Computed values

## YPO$_4$ (100) with a CaF$_2$ (111) overlayer
r2SCAN+rVV10 results
work of separation: 1.09 J/m^2
shortest nearest-neighbor distance across the interface: 2.14 Å
interface dipole potential: -0.591 eV

## Cu$_2$MnTi$_3$(PO$_4$)$_6$ (No. 1)
HSE06 results
calculated spin-resolved band gap (one channel): 2.78 eV

## PbFe$_2$O$_4$ (No. 40)
HSE06 results
calculated VBM–CBM gap: 4.1 eV

## orthorhombic Gd₂YMn₄Sn₄ (No. 71)
PET-OMat-S (machine-learned potential) results
remark: not the ground state
K$_0$: 52 GPa

## Ca$_3$Ag$_2$Ge$_2$ (No. 57)
r2SCAN results
d$_{NN}$(Ag–Ge): 2.69 Å
d$_{NN}$(Ca–Ge): 3.01 Å

## Zr$_2$V$_2$GeSi (No. 99)
r2SCAN results
Zr 4d orbital occupancy per atom: 3.1
E$_F$-referenced center of mass of the occupied Zr 4d partial DOS: -1.89 eV
V 3d orbital occupancy per atom: 4.0
E$_F$-referenced center of mass of the occupied V 3d partial DOS: -1.58 eV
Ge 4s orbital occupancy per atom: 1.3
E$_F$-referenced center of mass of the occupied Ge 4s partial DOS: -9.16 eV

## BaRuCl6 (C2/c), at 300 K
r2SCAN+rVV10 results
frequency below which phonons contribute 50% of κ$_L$ in 100 nm grains: 30 cm-1
frequency below which phonons contribute 90% of κ$_L$ in 100 nm grains: 68 cm-1

## CsKZnCl4 (P21/m)
r2SCAN+rVV10 results
V/N: 29 Å³/atom

## K$_2$ZnSiTe$_4$ (No. 121)
r2SCAN results
formation enthalpy: -0.7 eV atom⁻¹

## PdCr$_2$O$_6$ (No. 58)
r2SCAN+U results
G: 87.4 GPa
Young's modulus E: 224 GPa
negative ratio of transverse to axial strain: 0.28
theoretical density: 5.50 g/cm³
bulk modulus (K): 158 GPa
universal anisotropy index A^U: 0.88

## Ba3V0.2Nb1.8O8 (R-3m), random alloy
HSE06 results
calculated VBM–CBM gap: 5.7 eV

## AgIn(SO$_4$)$_2$ (No. 12), Ag vacancy, Δμ at the growth limit of lowest defect ΔH$_f$
r2SCAN with HSE06 band edges results
remark: further charges may be stable
formation energy in the 0 charge state with the Fermi level at the valence band maximum: 0.75 eV
formation energy in the -1 charge state with the Fermi level at the valence band maximum: 2.07 eV

## Pm-3m ScAl3(100) on P43212 ZnP2(001)
r2SCAN+rVV10 results
shortest nearest-neighbor distance across the interface: 2.48 Å
interface dipole potential: -0.33 eV

## Ni2In-type Mn$_2$Sn, FM state
PBEsol results
lattice parameter a: 4.426 Å
c: 5.369 Å
theoretical density: 8.335 g/cm³
average distance from each atom to its closest neighbor: 2.598 Å
measured: Mn2Sn (P63/mmc): a = 4.404, c = 5.529 Å (diffraction)

## InCrTeO$_6$ (No. 163)
r2SCAN + spin-orbit coupling results
Cr orbital moment for magnetization along [−0.03 0 1]: -0.027 Bohr magnetons
Cr orbital moment for magnetization along [1 0 0.01]: -0.025 Bohr magnetons

## AlB4N5 (I-4)
rSCAN results
V/N: 7 Å³/atom

## (01-15)-oriented ZrNb$_2$C$_2$ surface (No. 166)
the study of adsorption in HSE06 (starting from r2SCAN's structures) results
E$_{ad}$ of O using HSE06: -2.776 eV

## TlSe-type InTe, -0.8% isotropic strain within the (100) plane
BEEF-vdW results
calculated VBM–CBM gap: 0.2 eV
measured: unstrained InTe (tetragonal TlSe-type, I4/mcm): band gap 0.4 eV (77 K, scanning tunnelling spectroscopy)

## Cs$_5$NaBr$_6$ (No. 12)
r2SCAN+rVV10 results
m$_h$* along [10−1]: 5.4 m_0
hole effective mass along b: 5.7 m_0
hole effective mass at 2° from [101]: 5.8 m_0

## Pr2WC2 (P42/mnm)
r2SCAN results
G: 70.6 GPa
Young's modulus E: 180 GPa
negative ratio of transverse to axial strain: 0.27
theoretical density: 9.06 g/cm³
bulk modulus (K): 132 GPa
universal anisotropy index A^U: 0.14

## V$_{14}$Al (No. 136)
r2SCAN results
magnetic moment: 0.0 Bohr magnetons per atom

## AgGaTeSe (Cc)
r2SCAN+rVV10 results
band gap pressure coefficient: 59.0 meV/GPa
calculated change in band gap per unit volumetric strain: -3.21 eV
calculated change in the smallest direct energy gap per unit volumetric strain: -3.21 eV
bulk modulus (K): 54.5 GPa

## InSn$_4$Te$_2$ (No. 166), non-spin-polarized
r2SCAN results
formation enthalpy: -0.2 eV atom⁻¹

## Hg0.6875Mg0.3125Se/MgS0.625Te0.375 on CdS0.125Se0.875(110)
HSE06 + spin-orbit coupling results
CBO (MgS$_{0.625}$Te$_{0.375}$ − Hg$_{0.6875}$Mg$_{0.3125}$Se): 1.732 eV
VBO (Hg$_{0.6875}$Mg$_{0.3125}$Se − MgS$_{0.625}$Te$_{0.375}$): -0.032 eV
calculated energy gap of Hg$_{0.6875}$Mg$_{0.3125}$Se: 0.718 eV
calculated energy gap of MgS$_{0.625}$Te$_{0.375}$: 2.417 eV

## NaErS$_2$ (No. 166), native S interstitial, Δμ at the growth limit of lowest defect ΔH$_f$
r2SCAN with HSE06 band edges results
formation energy ΔE$_f$ with the Fermi level at the center of the bandgap: 1.77 eV

## LaMg$_3$As$_3$ (No. 194)
HSE06 + spin-orbit coupling results
undoped Seebeck coefficient at 600 K in the density-of-states scattering model: -464 μV/K
undoped Seebeck coefficient at 900 K in the density-of-states scattering model: -381 μV/K

## C$_{16}$H$_{24}$N$_2$NiO$_{14}$S$_2$ (No. 2)
r2SCAN+rVV10 results
valence band edge splitting ΔE$_v$ between spin channels: 0.00 eV
opposite-spin conduction band edge above the CBM: 0.00 eV

## PtRhSbO6 (P-31c)
r2SCAN results
energy above hull (E$_{hull}$): 89 meV atom⁻¹
E$_{coh}$: 4.40 eV atom⁻¹
theoretical density: 8.71 g/cm³
formation energy with SOC: -0.996 eV atom⁻¹

## Ti$_3$VN$_4$ (No. 65)
r2SCAN results
formation enthalpy: -1.8 eV atom⁻¹

## YFe$_2$Al$_2$ (No. 139)
MACE-MPA-0 (machine-learned potential) results
K$_0$: 98 GPa

## ordered Ga$_{0.5}$Al$_{0.5}$Sb (No. 115)
r2SCAN results
formation enthalpy: -0.2 eV atom⁻¹

## La2SiP (Cmcm)
r2SCAN+rVV10 results
V/N: 27 Å³/atom